First-principles data

rock-salt RbI in Fm-3m / r²SCAN+rVV10 (remark: without LO-TO splitting) / highest zone-center phonon frequency: 82 cm-1; vs measured: RbI (Fm-3m): highest zone-centre phonon 76 cm⁻¹ (film, far-infrared transmission)
cesium hexafluorobromate in R-3, rhombohedral / HSE06 hybrid DFT / theoretical band gap: 5.26 eV
CoMnNi6 in C2/m, monoclinic, +1% equibiaxial strain in (001) / MACE-MPA-0 (machine-learned potential) / energy relative to the unstrained cell: 2.103 meV/atom / mean in-plane stress, positive in tension: 2.952 GPa
F5Hg3 in I4/mmm, tetragonal / r2SCAN meta-GGA / formation energy: -1.53 eV/atom
IrLi in R3m, rhombohedral / r2SCAN meta-GGA / phonon-limited resistivity at 300 K: 9.9 μΩ cm
B2CoTa2 in P4/mbm, tetragonal, NM calculation / DFT (PBE) / bulk modulus: 280 GPa
Br2Cs2I2Yb in Cmmm, orthorhombic / r²SCAN+rVV10 / density: 4.80 g/cm³ / energy above competing phases: 73 meV/atom / cohesive energy: 3.30 eV/atom
Fe3Na2O5 in P-3m1, trigonal / r²SCAN+U (remark: the magnetic order is undecided) / net magnetic moment: 0.06 μB/atom
hcp palladium / MACE-MPA-0 (machine-learned potential) / lowest optical phonon at the zone centre (negative if imaginary): 69.68 cm⁻¹
LiAlSi2O6 in Fmm2 / r2SCAN meta-GGA / density: 1.89 g/cm³ / energy above competing phases: 58 meV/atom / cohesive energy: 6.13 eV/atom; vs measured: LiAlSi2O6 (spodumene, C2/c): density 3.18 g/cm³ (single crystal)
GeHf3O8 in I-42m, tetragonal / r²SCAN+rVV10 / volume: 10.7 Å³/atom
SrCa3CdF10 in Cm / r²SCAN+rVV10 / formation energy: -3.92 eV/atom
hexagonal nickel(II) sulfide, uniaxial strain ∥ [1-100]: -2.4% / DFT (PBEsol) / density of states within about 0.2 eV of the Fermi level: 0.604 states/eV per atom / Drude plasma energy (mean over directions): 4.689 eV / resistivity times mean free path, ρλ (mean over directions): 10.12 10⁻¹⁶ Ω m² / energy relative to the unstrained cell: 1.845 meV/atom / uniaxial stress, positive in tension: -2.074 GPa
C4Sn3Zr in P-43m, cubic / WC / mean electron effective mass: 0.40 m_e
MoN2Ru in P-3m1, trigonal / DFT (PBEsol) / density of states within about 0.2 eV of the Fermi level: 0.821 states/eV per atom
Cl2H4LaY in R3m, rhombohedral / r²SCAN+rVV10 / formation energy: -1.42 eV/atom
ClCr2S2 in Pnma, orthorhombic / r2SCAN meta-GGA / density: 3.60 g/cm³ / energy above competing phases: 56 meV/atom / cohesive energy: 3.91 eV/atom / states at Fermi level: 0.34 per eV per atom
zinc blende copper(I) chloride / HSE06 hybrid DFT / theoretical band gap: 2.35 eV; vs measured: band gap 3.4 eV (direct)
AsMgS3 in C2/m, monoclinic / r²SCAN with independent particles and HSE06's gap / electronic permittivity by independent particles: 5.53 / Abbe number: 13.9 / spread of the onset of absorption between polarisations: 0.12 eV / absorption coefficient at 589 nm: 0.00 per μm
2H-tin disulfide in P-3m1, trigonal, under an applied pressure of 4.5 GPa / HSE06 hybrid DFT / theoretical smallest direct gap: 2.221 eV; vs measured: SnS2 (P-3m1) at ambient pressure: smallest direct gap 2.88 eV (optical measurement)
MoNaO6Si2 in P-1, triclinic / HSE06 hybrid DFT / theoretical least direct gap: 3.99 eV / density: 4.02 g/cm³
LuNbO6Sr2 in P21/c, monoclinic / r2SCAN meta-GGA / bulk modulus: 154 GPa
NbSiC2 in P-4m2 / PET-OMAD-S (machine-learned potential) / formation energy: 0.07 eV/atom
Li2MnO2 in P-3m1, trigonal, (0001) facet, 10.5 Å thick layer / PBE+U (remark: doubtful: it includes the strain energy of another functional's geometry) / surface energy: 0.42 J/m2